Simulation summary

[GFN1-xTB (tight binding)] Co3Si [P63/mmc], +2.4% axial strain along [0001] at fixed cross-section: frequency of the lowest Γ-point optical mode (negative values denote imaginary frequencies) = 108.5 cm-1
[GFN1-xTB (tight binding)] SnGeSi6 [Pm], +2.25% shear strain between [100] and [001]: frequency of the lowest Γ-point optical mode (negative values denote imaginary frequencies) = 39.81 cm-1
[MACE-MPA-0 (machine-learned potential)] Cs3RbAu2Bi2 [Pm] (remark: doubtful: it relaxed to a cell whose proportions differ from the given one's by over 8%): frequency of the lowest Γ-point optical mode (negative values denote imaginary frequencies) = 21.62 cm-1
[HSE06] Mg2HgZn2Te5 [R3m], at 0.5 GPa: frequency of the lowest Γ-point optical mode (negative values denote imaginary frequencies) = 19.19 cm-1
[r²SCAN] Sn4GePb3 [Pmm2]: frequency of the lowest Γ-point optical mode (negative values denote imaginary frequencies) = 16.91 cm-1
[HSE06] ScMnNiPt [F-43m]: frequency of the lowest Γ-point optical mode (negative values denote imaginary frequencies) = 124.9 cm-1
[PBEsol] Sc3CuO [Pm-3m]: frequency of the lowest Γ-point optical mode (negative values denote imaginary frequencies) = 118.2 cm-1
[r²SCAN] CuInGeS4 [I-4], biaxially strained by +3% in the (100) plane, cell otherwise fixed: frequency of the lowest Γ-point optical mode (negative values denote imaginary frequencies) = 79.44 cm-1, mean high-frequency relative permittivity = 6.683, long-wavelength index of refraction (isotropic average) = 2.585
[r²SCAN] Mg2Zn3 [R-3m]: frequency of the lowest Γ-point optical mode (negative values denote imaginary frequencies) = 58.57 cm-1
[MACE-MPA-0 (machine-learned potential)] IrIn6 [P4/mmm], at p = 3 GPa: frequency of the lowest Γ-point optical mode (negative values denote imaginary frequencies) = 40.76 cm-1
[HSE06] La4Zn3Ga [R-3m]: frequency of the lowest Γ-point optical mode (negative values denote imaginary frequencies) = 64.57 cm-1
[r²SCAN] Mg2Cd3S3Te2 [R3m], +1.6% uniaxial strain along [11-20], other dimensions held: frequency of the lowest Γ-point optical mode (negative values denote imaginary frequencies) = 25.99 cm-1
[PBEsol] BaSrCuAg [F-43m]: frequency of the lowest Γ-point optical mode (negative values denote imaginary frequencies) = 54.84 cm-1, electron-phonon interaction constant lambda = 0.478, 300 K electron mean free path = 5.049 nm
[PET-MAD-S 1.6+D3(BJ) (machine-learned potential)] CdHgSe2 [Cm]: frequency of the lowest Γ-point optical mode (negative values denote imaginary frequencies) = 22.27 cm-1
[PET-OMAD-S+D3(BJ) (machine-learned potential)] CaZn3W4O16 [P2]: frequency of the lowest Γ-point optical mode (negative values denote imaginary frequencies) = 63.30 cm-1
[PBEsol] Sn3AsO4F3 [R3]: frequency of the lowest Γ-point optical mode (negative values denote imaginary frequencies) = 59.96 cm-1, mean high-frequency relative permittivity = 3.824, long-wavelength index of refraction (isotropic average) = 1.956, refractive index difference n_e − n_o = 0.050
[r2SCAN+D3(BJ)] ZrSnS3Te [P3m1]: frequency of the lowest Γ-point optical mode (negative values denote imaginary frequencies) = 20.94 cm-1
[PET-OMat-S (machine-learned potential)] MgIr3 [Imm2], at p = 12 GPa: frequency of the lowest Γ-point optical mode (negative values denote imaginary frequencies) = 132.2 cm-1
[PBEsol] Al7P2As3Sb2 [R3m], +3% biaxial strain in the (10-10) plane: frequency of the lowest Γ-point optical mode (negative values denote imaginary frequencies) = 34.83 cm-1
[PBEsol] InAl3Sb4 [P3m1], +1% biaxial strain parallel to (11-20): frequency of the lowest Γ-point optical mode (negative values denote imaginary frequencies) = 31.86 cm-1
[PBEsol] IrRhPt10 [I4/mmm], at p = 3 GPa: frequency of the lowest Γ-point optical mode (negative values denote imaginary frequencies) = 54.42 cm-1
[PET-OMAD-S (machine-learned potential)] Zr3PdPt2Zn3In3 [Imm2]: frequency of the lowest Γ-point optical mode (negative values denote imaginary frequencies) = 13.19 cm-1
[SevenNet-l3i5 (machine-learned potential)] Ni2AgCuIn2 [P3m1], -3% biaxial strain parallel to (11-20): frequency of the lowest Γ-point optical mode (negative values denote imaginary frequencies) = 54.03 cm-1
[r2SCAN+D3(BJ)-ATM] alpha-PbO2-type GeO2, under +4.5% shear between [010] and [100]: frequency of the lowest Γ-point optical mode (negative values denote imaginary frequencies) = 195.8 cm-1, mean high-frequency relative permittivity = 4.094, long-wavelength index of refraction (isotropic average) = 2.023 [experimental value: unstrained GeO2 (P42/mnm): electronic permittivity = 4.4 (along c); unstrained GeO2 (amorphous): refractive index = 1.6 (glass)]